Simulation summary

## lithium cobalt manganese oxide (LiCoMnO₄) (space group Imma, #74)
r2SCAN+U shifted to the HSE06 gap results
lowest photon energy with direct absorption coefficient α_dir ≥ 1 μm⁻¹: 3.54 eV
calculated offset of the absorption onset above the band gap: 0.27 eV
lowest photon energy with direct absorption coefficient α_dir ≥ 10 μm⁻¹: 3.89 eV
optical absorption coefficient for vertical transitions at a wavelength of 589 nm: 0.00 per μm
ideal solar conversion efficiency of a 0.5 micron thick PV cell without phonon-assisted absorption: 1.0 %

## MoF₆·H₂O (space group C2, #5)
r2SCAN+rVV10 results
net magnetic moment μ: 0.00 Bohr magnetons per atom

## amorphous Si₀.₆₄C₀.₂₉N₀.₀₇ (mass density 2.428 g cm⁻³)
r2SCAN with HSE06's shift results
remark: a learned potential made the glass; this method failed a lab check: refractive index
n(633 nm): 3.414

## lanthanum gallium silicide (La₆GaSi₂) (space group Immm, #71)
r²SCAN results
interband contribution to ε2 at 3 eV: 11
interband contribution to ε2 at 5 eV: 6.6

## murdochite-type MnNi₆O₈
r2SCAN+U results
mean vibrational wavenumber of the Ni sublattice: 227 1/cm
mean vibrational wavenumber of the Mn sublattice: 354 1/cm
mean vibrational wavenumber of the O sublattice: 447 1/cm

## PdO₂ (palladium dioxide) (space group Pnnm, #58), (100)-oriented surface, O termination above Pd
r²SCAN results
work function: 7.18 eV

## lithium samarium holmium selenide (Li₄Sm₃HoSe₈) (space group R3̄m, #166)
HSE results
remark: 4f levels left out
calculated band gap: 2.20 eV

## Sc₆Ge₂VS₆(100) surface (space group Fm3̄m, #225)
r²SCAN results
surface formation energy: 0.73 J/m2

## ZnMgSeS (space group P3m1, #156), holes
r2SCAN+SOC results
thermopower at 300 K for a doping level of 1e+18 cm⁻³: 475 uV/K
thermopower at 300 K for a doping level of 1e+19 cm⁻³: 283 uV/K
thermopower at 300 K for a doping level of 1e+20 cm⁻³: 126 uV/K
thermopower at 300 K for a doping level of 1e+21 cm⁻³: 49 uV/K

## Zn₃PCl₂F (space group Pm, #6)
r²SCAN results
ΔHf: -1.20 eV per atom

## Ta5Sn2Ge (space group I4/mcm)
r2SCAN+rVV10 results
V/N: 18.4 Å^3/atom

## SrZnOTe (space group Pnma)
r²SCAN results
electron effective mass along b: 0.19 m0
electron effective mass along the c axis: 0.23 m0
electron effective mass along a: 0.31 m0

## Mg5Ag (space group R32)
r²SCAN results
V/N: 20.7 Å^3/atom

## C7H4FeN3O2S2 (space group P-1)
r2SCAN+rVV10 results
second-order elastic constant C11: 16.1 GPa
second-order elastic constant C12: 4.1 GPa
second-order elastic constant C13: 10.1 GPa
second-order elastic constant C22: 36.0 GPa
second-order elastic constant C23: 6.7 GPa
second-order elastic constant C33: 25.6 GPa

## AgVOF4 (space group P21/c)
r²SCAN results
average Bader charge of Ag: 0.89 e
average Bader charge of V: 2.45 e
average Bader charge of O: -0.77 e
average Bader charge of F: -0.64 e

## copper platinum oxide (Cu₂PtO₅) (space group C2/c, #15)
r2SCAN+U results
Vzz(Cu): 16.0 ×10²¹ V/m²
Cu-site field-gradient asymmetry parameter: 0.98
Cu quadrupolar coupling magnitude: 85.2 MHz
highest pure quadrupole resonance frequency of copper: 49.0 MHz

## tantalum nickel telluride (TaNi₆Te₂) (space group Cmmm, #65), (010)-oriented surface, treated as non-magnetic
r²SCAN results
surface formation energy: 0.36 J/m2

## lanthanum iridium boride (LaIr₃B₂) (space group P6/mmm, #191)
PBEsol+SOC results
ωp (E ∥ a): 3.2 eV
plasma frequency ωp along c: 5.2 eV

## TaPd₂Cu₂ intermetallic (space group C2/m, #12)
r²SCAN results
interband contribution to ε2 at 3 eV: 18
interband contribution to ε2 at 5 eV: 9.4

## lanthanum gallium aluminum oxide (La₈GaAl₇O₂₄) (space group Pm3̄m, #221)
r²SCAN results
G-modulus: 140 GPa
modulus of elasticity in tension: 343 GPa
Poisson's ratio: 0.23
crystal density: 6.64 g/cc
bulk modulus under hydrostatic loading: 211 GPa
universal anisotropy: 0.17

## AuI₃ (gold triiodide) (space group P1̄, #2)
HSE results
calculated lowest direct bandgap: 1.03 eV
calculated band gap in the presence of spin-orbit coupling: 0.68 eV
calculated Eg^dir (with SOC): 1.00 eV

## NiSi on CdZnTe₂ (110)
r²SCAN results
interface energy E_int: 1.35 J/m2

## Pt2Mo-type Ni₂Mo, -4.5% isotropic strain within the (001) plane
HSE results
remark: without LO-TO splitting
maximum zone-center phonon frequency (no LO-TO splitting): 301 1/cm

## C16H10O4S10 (space group P-1), at 2 GPa
r2SCAN+D3(BJ) results
V/N: 11.9 Å^3/atom
experiment: C16H10O4S10 (P-1) at ambient pressure: volume 13.41 Å³/atom (110 K, diffraction)